First-principles data

r2SCAN+rVV10 run on BaTe in Pm-3m, at 300 K finished: lattice heat conductivity = 1.9 W/(m·K), isotope-pure lattice thermal conductivity (LTC) = 1.9 W/(m·K), κ_L at 100 nm grain size = 1.5 W/(m·K), lattice thermal diffusivity = 1.7 mm²/s, constant-volume heat capacity = 1.10 MJ/(m³ K), mode-heat-capacity-weighted average anharmonic linewidth as a percentage of frequency = 5.7
r²SCAN run on La2Au4Zn3Ge in P-4m2 finished: La 5d partial density of states at the Fermi level per eV per La atom = 1.20, La 4f partial density of states at the Fermi level per eV per La atom = 0.11, Au 5d partial density of states at the Fermi level per eV per Au atom = 0.078, Zn 3d partial density of states at the Fermi level per eV per Zn atom = 0.008, Ge 4s partial density of states at the Fermi level per eV per Ge atom = 0.048, Ge 4p partial density of states at the Fermi level per eV per Ge atom = 0.31
r2SCAN+rVV10 and r2SCAN run on BaCaSb2Zn in Cmc21, orthorhombic finished: highest electromechanical coupling k² in the thickness-shear mode = 7.0 %, maximum effective transverse piezoelectric stress constant of a clamped thin film = 0.75 C m⁻², energy harvesting figure of merit in the optimum orientation = 3.2 GPa
r2SCAN+rVV10 run on C6H15SSb in P31c, trigonal finished: C 2p orbital occupancy per atom = 3.4, Sb 5s orbital occupancy per atom = 1.3, occupied Sb 5s band center relative to the valence band maximum = -9.56 eV, Sb 5p orbital occupancy per atom = 2.4, H 1s orbital occupancy per atom = 0.7, occupied H 1s band center relative to the valence band maximum = -5.49 eV
PBEsol+DMFT at 600 K with a fixed double counting, paramagnetic run on Ti2Mn2FeAl in Cmcm, double counting: fixed, bands: pbesol, kelvin: 600 finished: energy gap from paramagnetic DMFT = 0.0 eV, m*/m_band (DMFT) = 2.48, DMFT electronic specific heat coefficient per formula unit = 57.7 mJ/(mol K²), largest long-lived local moment of the paramagnet along a single axis from dynamical mean-field theory = 1.40 μB, max. local √⟨m_z²⟩ (DMFT) = 2.46 μB
TM run on Cd3Mg2STe4 (11-20) surface in R3m, rhombohedral, 8.9 Å thin film finished: calculated band gap = 2.0 eV
r2SCAN+U run on Sr2FeNbO6 in P21/c finished: Fe 3d orbital occupancy per atom = 5.6, occupied Fe 3d band center relative to the valence band maximum = -5.48 eV, Nb 4d orbital occupancy per atom = 2.6, occupied Nb 4d band center relative to the valence band maximum = -3.69 eV, O 2p orbital occupancy per atom = 5.1, occupied O 2p band center relative to the valence band maximum = -2.18 eV
r2SCAN shifted to the HSE06 gap run on HoLi4Se8Sm3 in R-3m, rhombohedral (remark: 4f levels left out) finished: calculated optical absorption onset relative to E_g = 1.04 eV, E_onset (direct absorption, α = 10/μm) = 3.32 eV, direct absorption coefficient at 589 nm = 0.00 per μm, limiting efficiency of a 0.5-micrometre-thick solar cell based on the direct absorption spectrum = 2.6 %
r²SCAN run on Sr2RhC2 in P-3m1 finished: EFG V_zz (C) = -4.43 ×10²¹ V/m², C-site field-gradient asymmetry parameter = 0.00
HSE run on HgS2Te3Zn4 in Cm, monoclinic finished: calculated band gap = 1.5 eV
HISS run on Al2Co2Ge in P-3m1, trigonal finished: lowest optical phonon frequency at Γ (imaginary shown as negative) = 172.3 cm-1
r²SCAN run on wurtzite MnSe, absolute temperature 300 K finished: κ_L,a = 8.8 W/(m·K), lattice thermal conductivity along the b axis = 8.8 W/(m·K), lattice thermal conductivity along [001] = 10 W/(m·K)
a learned potential, on slabs that it relaxed and DFT didn't run on Hf2N2ScTl2 in P-3m1, trigonal finished: weighted surface energy ⟨γ⟩ from the Wulff construction (slabs optimised with an ML potential, not with DFT) = 1.20 J/m², fractional contribution of the dominant facet family to the Wulff surface area, using MLFF-relaxed rather than DFT-relaxed slabs = 66 %, flatness of the Wulff construction from slabs optimized with a machine-learned interatomic potential and not with DFT = 1.29, Wulff shape elongation (MLIP-relaxed slabs, no DFT relaxation) = 1, sphericity of the equilibrium crystal shape from slabs relaxed with a machine-learning potential rather than DFT = 0.85
GGA-PBEsol run on AgCo2NiRu2 in Amm2, orthorhombic finished: magnetization M = 0.4 Bohr magnetons per atom
DSH run on Ag3KO6Rb2 in C2/m, monoclinic finished: calculated band gap = 3.5 eV
r2SCAN with spin–orbit coupling run on Sr2LaGaO5 in Fmmm, electrons finished: maximum power factor divided by relaxation time at 300 K = 9.4 ×10¹⁰ W/(m K² s), maximum power factor divided by relaxation time at 600 K = 15 ×10¹⁰ W/(m K² s), maximum power factor divided by relaxation time at 900 K = 15 ×10¹⁰ W/(m K² s)
MS-PBEl run on Cu3In3NbTa in P4mm, tetragonal finished: electronic density of states near the Fermi level (within about 0.2 eV) = 0.491 states/eV per atom
HSE run on BeSe4Zn3 (100) surface in P-43m, cubic, terminated by a half layer of Zn over 2 Se, from the bulk band edges finished: surface electron affinity = 2.9 eV
r2SCAN+rVV10 run on AlBr4Tl in P2/c, monoclinic finished: average Bader volume of Tl = 32.8 Å3, average Bader volume of Al = 5.3 Å3, average Bader volume of Br = 40.0 Å3
HSE run on CdGeO3 ilmenite in R-3 finished: mean atomic volume = 11 Å³/atom; vs experiment: CdGeO3 (C2/c): volume 13.41 Å³/atom (diffraction)
r2SCAN+rVV10 run on AgIn3P2Te2 in P-4m2 finished: convex hull distance ΔE_hull = 25 meV/atom, E_coh = 3.22 eV/atom, mass density = 5.47 g/cc, energy of formation including the spin-orbit interaction = -0.312 eV/atom
GGA-PBEsol run on Heusler MnCo2Si in Fm-3m, +2.4% biaxial strain in the (001) plane finished: electronic density of states near the Fermi level (within about 0.2 eV) = 0.312 states/eV per atom, mean magnitude of the group velocity on the Fermi surface = 5.009 10⁵ m/s, spin polarization near the Fermi level = 96.76 %, maximum spin magnetic moment on a single atom = 2.867 μB, strain energy = 12.39 meV/atom, mean in-plane stress (negative in compression) = 7.525 GPa; vs experiment: unstrained MnCo2Si (Heusler, Fm-3m): ordered moment 3.57 μB (for Mn)
r²SCAN run on Ba2Ru2Ge2C in C2/m finished: Im ε_inter at ħω = 0.5 eV = 15, Im ε_inter at ħω = 0.75 eV = 19, Im ε_inter at ħω = 1 eV = 18, Im ε_inter at ħω = 1.25 eV = 13, Im ε_inter at ħω = 1.5 eV = 13, Im ε_inter at ħω = 2 eV = 11
HSE06 with spin–orbit coupling run on BaO6PdSe2 in C2/c, monoclinic, holes finished: thermoelectric power (TEP) at 600 K with doping of 1e+18 per cubic centimetre = 665 uV/K, thermoelectric power (TEP) at 600 K with doping of 1e+19 per cubic centimetre = 467 uV/K, thermoelectric power (TEP) at 600 K with doping of 1e+20 per cubic centimetre = 273 uV/K, thermoelectric power (TEP) at 600 K with doping of 1e+21 per cubic centimetre = 107 uV/K